Calculated properties

[r2SCAN, of the electrons alone, at long wavelengths] northupite (Na₃Mg(CO₃)₂Cl): index of refraction (n) = 1.513, n_max − n_min = 0.000 [lab value: refractive index = 1.514 (at 589 nm)]